YPt2Zn3 (P6/mmm) by DFT-r2SCAN => CIELAB lightness L* 80, colour parameter a* 6, CIELAB b* (+ yellow, − blue) 13, C* (CIELAB color) 14
SrFeRuGe2 (#119) by DFT-r2SCAN => μ_0M 0.30 T, spin polarisation at the Fermi level -16 %
CoRuGa2 (#123) by DFT-r2SCAN => interband contribution to ε_2 at 3 eV 12, interband contribution to ε_2 at 5 eV 7.1
UCdNAs (#166) by DFT-HSE06 => magnetic moment 0.26 μ_B/atom
Ga5PAsSb3 (#160), +1.6% (10-10) biaxial strain by BEEF-vdW => min. optical phonon freq. at Γ (imag. as negative) 36.27 1/cm
trigonal selenium, under 6 GPa pressure by HSE12 => theoretical band-gap energy 1.01 eV; vs measured: Se (P3121) at ambient pressure: band gap 1.8 eV (0 K)
SrAg2Zn (#63) by DFT-r2SCAN => abs. cross section per particle volume (small sphere in water, 400–700 nm) 26 μm²/μm³, abs. cross section per particle volume (small sphere in water, 700–1350 nm) 4.1 μm²/μm³
ordered Ba0.5Sr0.5F2 (#166) by DFT-r2SCAN => energy above the hull (EAH) 17 meV/atom, cohesive energy per atom 5.42 eV per atom, ρ 4.63 g cm⁻³
CuGaZrTe3 (#11) by r2SCAN+rVV10 => centroid of the occupied Zr 4d PDOS (E_VBM = 0) -3.02 eV, tellurium 5s occupation number per atom 1.7, centroid of the occupied Te 5s PDOS (E_VBM = 0) -11.69 eV, tellurium 5p occupation number per atom 4.4, centroid of the occupied Te 5p PDOS (E_VBM = 0) -3.22 eV
RhCu4Zn5 (#123), (110)-oriented surface, 6.3 Å thick film by DFT-PBEsol => density of states N(E) averaged over approximately E_F ± 0.2 eV 0.362 states/eV per atom
InAs(100) on InP(100), fit 2 by r2SCAN+rVV10 (remark: this method missed its lab check) => conduction-band edge of InAs above that of InP -0.70 eV; vs measured: the interface of InP with InAs: conduction band offset 0.5 eV (InP's edge is the higher)
Cs3GeTeS3 (#12), (001)-oriented surface by DFT-r2SCAN => surface formation energy 0.12 J/m^2
Li5MgHf18N24 (#8), (010)-oriented surface by DFT-r2SCAN => work function 2.27 eV
CaFe2O4-type strontium indate, point defect Sr_In, Wyckoff site 4c, atomic coordinates 0.07, 0.25, 0.39 by DFT-HSE06 => (3+/2+) defect level above the top of the valence band 0.13 eV, (3+/2+) defect level below the bottom of the conduction band 3.36 eV, (2+/+) defect level above the top of the valence band 0.28 eV, (2+/+) defect level below the bottom of the conduction band 3.21 eV, (+/0) defect level above the top of the valence band 0.74 eV, donor ionization energy (+/0) 2.75 eV
Sr2BN2F (#62) by DFT-r2SCAN => cell volume per atom 16.4 Å³ per atom; vs measured: volume 16.40 Å³/atom (diffraction)
NaU(SO4)2·H2O (#154) by r2SCAN+U => energy above the hull (EAH) 14 meV/atom, ρ 4.21 g cm⁻³
BCT-zinc oxide by r2SCAN shifted to the HSE06 gap => theoretical onset–gap separation (E_onset − E_gap) 0.03 eV, direct-transition absorption onset at α = 10 × 10⁴ cm⁻¹ 3.27 eV, α_dir(589 nm) 0.00 per μm, η_max of an ideal 0.5 μm thick solar cell (direct transitions only) 10.9 %
SrCu2Zn (#166) by DFT-r2SCAN => CIELAB lightness L* 85, colour parameter a* 3, CIELAB b* (+ yellow, − blue) 9, C* (CIELAB color) 9
CsPbMnCl6 (P1) by r2SCAN+U+rVV10 => cell volume per atom 28.0 Å³ per atom
Ba3Fe2WO9 (#186) by r2SCAN+U => relative change in magnetic moment per unit volumetric strain, (dM/M)/(dV/V) 0.03, B 129 GPa
Eu2UO5 (#15) by DFT-HSE06 => theoretical minimum direct energy gap 0.22 eV
Sr3Cu4 (Cmcm) by DFT-r2SCAN => Drude plasma energy ħΩ_p 2.94 eV, rms Fermi velocity ⟨v_F²⟩^(1/2) 3.83 ×10⁵ m/s, ρ_0 × λ 23.8 ×10⁻¹⁶ Ω m², min. plasma freq. 2.16 eV, ω_p,max 3.31 eV, product of bulk resistivity and mean free path (ρ_0λ) along the optimal axis 19.2 ×10⁻¹⁶ Ω m²
cubic Laves phase TiCo2 by DFT (LDA) => min. optical phonon freq. at Γ (imag. as negative) -62.82 1/cm
K2Fe(SO4)2·2H2O (P-1) by r2SCAN+U => cell volume per atom 11.7 Å³ per atom